PBEsol+DMFT gives Co3 Fe3 Hf4 Mn2 [#166] a Sommerfeld parameter γ of 107.26 mJ/(mol K²).
DFT (r2SCAN) predicts that Co1 Ga1 Sn1 [#12] has a formation energy relative to the convex hull of 159 meV atom⁻¹, an E_coh of 3.58 eV/atom, a N(E_F) of 0.35 per eV per atom, a γ_bare of 2.49 mJ/(mol K²), a mass density of 8.43 g/cm³ and an E_form (SOC) of 0.035 eV/atom.
PBEsol+DMFT predicts that Ag3 Ni5 [#65] has a Sommerfeld parameter γ of 129.20 mJ/(mol K²).
DFT (r2SCAN) predicts that Ir1 Pt1 Rh1 Y3 Zn3 [#174] has a formation energy relative to the convex hull of 6 meV atom⁻¹, an E_coh of 4.73 eV/atom, a N(E_F) of 0.56 per eV per atom, a γ_bare of 11.88 mJ/(mol K²), a mass density of 9.22 g/cm³ and an E_form (SOC) of -0.826 eV/atom.
PET-OMAD-S (machine-learned potential) gives As1 Nb1 [#109] an average linear thermal expansion coefficient at 300 K of 7.530 ppm/K, a Gruneisen gamma at 300 K of 1.553, an isobaric heat capacity at 300 K of 46.56 J/(mol K) and a S_298.15 of 57.62 J/(mol K). Experiment gives it a heat capacity of 46.08 J/(mol K) (Weyl semimetal phase, single crystal, 300 K, thermal relaxation calorimetry).
DFT (r2SCAN) gives Mo9Ni7P6 [P-1] a formation energy relative to the convex hull of 19 meV atom⁻¹, an E_coh of 5.17 eV/atom, a N(E_F) of 0.65 per eV per atom, a γ_bare of 33.9 mJ/(mol K²) and a mass density of 8.78 g/cm³.
DFT (r2SCAN) predicts that Al2 Nb1 Ti9 [#123] has a formation energy relative to the convex hull of 63 meV atom⁻¹, an E_coh of 4.78 eV/atom, a N(E_F) of 1.14 per eV per atom, a γ_bare of 32.3 mJ/(mol K²) and a mass density of 4.73 g/cm³.
HSE06, harmonic, at constant volume predicts that Bi1 Mg2 O4 [#227] has an isochoric phonon heat capacity at 298 K (harmonic, HSE06 hybrid functional) of 138.6 J/(mol K).
DFT (r2SCAN) gives Al3 Au4 Ca2 [#64] a formation energy relative to the convex hull of 25 meV atom⁻¹, an E_coh of 3.87 eV/atom, a N(E_F) of 0.36 per eV per atom, a γ_bare of 7.65 mJ/(mol K²), a mass density of 8.98 g/cm³ and an E_form (SOC) of -0.713 eV/atom.
r²SCAN+rVV10 predicts that B:H glass (68 at.% B and 32 at.% H, density 1.469 g/cm³) (remark: a learned potential made the glass) has a S_vib(300 K) of 0.775 k_B per atom and a ZPVE of 166 meV atom⁻¹.
r²SCAN+rVV10 predicts that ordered Ca₄Sb₂.₅As₀.₅ [#82] has a formation energy relative to the convex hull of 36 meV atom⁻¹, an E_coh of 3.69 eV/atom, a N(E_F) of 0.67 per eV per atom, a γ_bare of 10.99 mJ/(mol K²), a mass density of 4.09 g/cm³ and an E_form (SOC) of -1.209 eV/atom.
DFT (r2SCAN) predicts that Ba7 Cl2 O15 Ru4 [#166] has a formation energy relative to the convex hull of 0.0 meV atom⁻¹, an E_coh of 5.31 eV/atom, a N(E_F) of 0.08 per eV per atom, a γ_bare of 5.3 mJ/(mol K²) and a mass density of 5.51 g/cm³.